At the HSE06 with spin–orbit coupling level, Ba2 O6 Sb1 Tl1 [#225] shows an undoped electrical conductivity over relaxation time at 900 K of 0.020 ×10¹⁸ per Ω m s.

According to r2SCAN, Sc5Pt4Zn [P4/mmm] has a nearest-neighbour bond length d(Sc–Pt) of 2.84 Å and a nearest-neighbour bond length d(Sc–Zn) of 2.88 Å.

At the r2SCAN+rVV10 level, C7H7ClO4 [#2] shows a mean Bader atomic volume of carbon of 8.9 Å³, a mean Bader atomic volume of hydrogen of 3.5 Å³, a mean Bader atomic volume of oxygen of 17.5 Å³ and a mean Bader atomic volume of chlorine of 27.8 Å³.

At the r2SCAN level, the barium silver sulfide BaAg4S3 [#63] shows an electric field gradient Vzz at Ba of -5.48 ×10²¹ V/m², a barium electric field gradient (EFG) asymmetry parameter of 0.68, a Ba quadrupolar coupling magnitude of 31.3 MHz and a highest ν_NQR(Ba) of 16.8 MHz.

At the DD-RSH-CAM level, antisite Sb on the Ga sublattice (SbGa) in gallium aluminum antimonide GaAlSb2 [#122] shows an Ec − ε(2+/+) of 0.98 eV and an ε(+/0) − Ev of 0.88 eV.

According to r2SCAN, ScMgCu4In2 [P4/mmm] has a C_abs/V of a small sphere in water (400–700 nm) of 17 μm²/μm³ and a C_abs/V of a small sphere in water (700–1350 nm) of 4.8 μm²/μm³.

According to r2SCAN, the calcium hafnium oxide CaHf7O15 [#1] has a number of 5d electrons per hafnium atom in filled states of 1.7, a hafnium 5d band centre (filled states only, valence band top at zero) of -3.41 eV, a number of 2p electrons per oxygen atom in filled states of 5.0 and an oxygen 2p band centre (filled states only, valence band top at zero) of -2.35 eV.

At the r2SCAN with HSE06 band edges level, LaSi deposited on InGaP2(110) (remark: this method failed a lab check: a barrier's change between two contacts on one III–V crystal; this method failed a lab check: a barrier's change between two nitrides or other such compounds on Si or Ge) shows a Schottky barrier to the conduction band of 1.27 eV and a Schottky barrier to the valence band of 0.462 eV.

According to r2SCAN+rVV10, C4H2P2OCl4 [#113] has a mh* (ab plane) of 11 m_0.

At the PET-OMAD-S (machine-learned potential) level, Ti replacing Sn (TiSn) in Cu3Au-type Pt3Sn (substituted fraction x = 1/8) shows a substitution energy of -1.95 eV.

At the r2SCAN with HSE06 band edges level, Ag on Ga's site in chalcopyrite AgGaS2 [I-42d] (in the growth that favours it most) shows a defect formation energy ΔHD,q (q = -2, EF = EV) of 3.47 eV.

According to r2SCAN, intermetallic Nb3Rh2Pt [#123] has a compression modulus of 241 GPa.

According to r2SCAN with HSE06 band edges, the Y self-interstitial (Y(i)) in yttrium oxyfluoride [#14] (remark: further charges may be stable) has an emission linewidth at room temperature for hole capture by the +2 charge state of 0.64 eV.

According to r2SCAN, C4 N5 Rb1 [#14] has an rms vibrational amplitude of N in the a direction at 298 K of 0.199 Å, an rms displacement of N along the b axis at 298 K of 0.187 Å and an rms displacement of N along c at 298 K of 0.241 Å.

At the r2SCAN level, intermetallic WMo [#65] shows an atomic volume of 15.8 Å^3/atom.

At the r2SCAN level, intermetallic Co2MnAl [#225] shows a bare intraband plasma frequency ħω_p of 2.32 eV, a position of the lowest plasmon resonance of 16.99 eV, a percentage of solar radiation absorbed by an opaque slab of 49 %, a visible light transmittance of a 10 nm film of 23 % and a mean imaginary dielectric constant ε₂ due to interband transitions at wavelengths of 800 to 2500 nm of 27.

According to r2SCAN, intermetallic TiRhZn [#63] has an atomic volume of 14.8 Å^3/atom.

According to PBEsol, the barium tantalum bismuth oxide BaTaBiO6 [#149] has a compression modulus of 81 GPa.

At the r2SCAN level, Al1 As3 In3 Sb1 [#25] (at 2 gigapascals) shows a calculated band gap Eg of 0.46 eV.

At the r2SCAN level, Au4Al [P213] shows a Fermi-level density of states g(EF) in the presence of SOC of 0.28 per eV per atom.

According to MS-B86bl, the (110) surface of Nb2CN [Cmc21] (4.1 Å film) has a vacuum work function of 2.55 eV.

According to r2SCAN, Ba2HoOsO6 [Fm-3m] has an E(VB) − E(VB−1) in the spin channel of the valence-band maximum of 0.34 eV.

At the dielectric-dependent PBE0 level, amorphous Si0.9B0.1O0.78N0.78 on 4H-SiC (remark: a learned potential made the glass) shows a calculated energy gap of the insulator of 5.994 eV.

According to r2SCAN, intermetallic Eu3Co2In15 [#127] has an atomic volume of 23.8 Å^3/atom. In experiments on Eu3Co2In15 (P4/mbm), the volume is 24.03 Å³/atom (293 K, diffraction).